Calculated properties

Crystal  Symmetry  System  Functional  Remark  Result  experiment
orthorhombic indium monosulfide  #58  -  HSEsol  -  volume 24 Å³ per atom  volume = 23.29 Å³/atom (diffraction)
Ta₅Ru₆Sb  #71  -  r2SCAN  metallic, and in good metals electrons carry most of the heat  bulk over shear modulus 2.68; longitudinal sound speed 5.23 km/s; transverse sound speed 2.61 km/s; mean sound speed 2.93 km/s; Debye temperature 348 K; minimum lattice thermal conductivity 0.92 W/(m K)  -
Y₂Au₃GaAl₄  #115  -  r2SCAN  -  plasma energy (a) 5.7 eV; plasma energy (c) 4.0 eV  -
RhTi₆S₁₂  #12  -  r2SCAN  -  mean Bader basin volume (Rh) 14.6 Å³; mean Bader basin volume (Ti) 8.8 Å³; mean Bader basin volume (S) 23.3 Å³  -
B2 NdZn(110) covered by monoclinic MoTe₂(001)  -  -  r²SCAN+rVV10  -  work of separation 1.35 J/m²; shortest distance across 2.72 Å; contact potential 1.45 eV  -
K₂ZrTe₃  #14  -  HSE06  -  calculated band gap 0.7 eV  -
Sc₈CoGa₃  #186  -  r2SCAN  -  interband ε2 (3 eV) 13; interband ε2 (5 eV) 6.6  -
Ca₂Ni₄InGe₃  #115  -  r2SCAN  -  field gradient Vzz (Ca) 0.96 ×10²¹ V/m²; field gradient's asymmetry (Ca) 0.52; quadrupole coupling size (Ca) 0.951 MHz; highest NQR line (Ca) 0.198 MHz; field gradient Vzz (In) -8.13 ×10²¹ V/m²; field gradient's asymmetry (In) 0.00  -
In₂AlAs₂Sb  #8  (010) slab, 10.8 Å thick film  PBEsol  -  surface ionization energy 4.9 eV  -
BeMnO₃  #148  (0001) slab  r²SCAN+U  -  surface ionization energy 7.5 eV  -
Ho₅NiPb₃  #193  -  r2SCAN  -  nearest neighbours (Ho–Ni) 2.71 Å; nearest neighbours (Ho–Pb) 3.15 Å  -
AgGaTe2  I-42d  -  r2SCAN  -  strain at the best match to Si(001) that keeps its symmetry 14.5 %; smallest cell that fits Si(001) within 2% 207 Å²; strain at the best simple match to Si(001) that keeps its symmetry 14.47 %; strain at the best simple match to Si(001) 14.5 %  -
Pt5ZnTe  P4/mmm  -  r2SCAN  -  mean Bader basin volume (Pt) 17.9 Å³; mean Bader basin volume (Zn) 9.8 Å³; mean Bader basin volume (Te) 18.6 Å³  -
La3Cu2Ag  P4/mmm  -  r2SCAN  -  interband ε2 (0.5 eV) 44; interband ε2 (0.75 eV) 27; interband ε2 (1 eV) 20; interband ε2 (1.25 eV) 17; interband ε2 (1.5 eV) 16; interband ε2 (2 eV) 12  -
ZnSnSb₂ (zinc tin antimonide)  #122  Sn(3d) photoemission peak, reference: white tin, in space group 141  r2SCAN  -  binding energy from the valence band top 485.65 eV; binding energy shift 0.75 eV; initial state part of the shift 0.35 eV; screening part of the shift 0.40 eV  -
Cs₅AsS₄Br₂  #38  -  r²SCAN+rVV10  -  electrons per atom (filled shells, Cs 5p) 6.0; band centre from the valence band top (filled shells, Cs 5p) -7.71 eV; electrons per atom (filled shells, As 4s) 1.4; band centre from the valence band top (filled shells, As 4s) -12.47 eV; electrons per atom (filled shells, As 4p) 2.7; electrons per atom (filled shells, S 3p) 4.9  -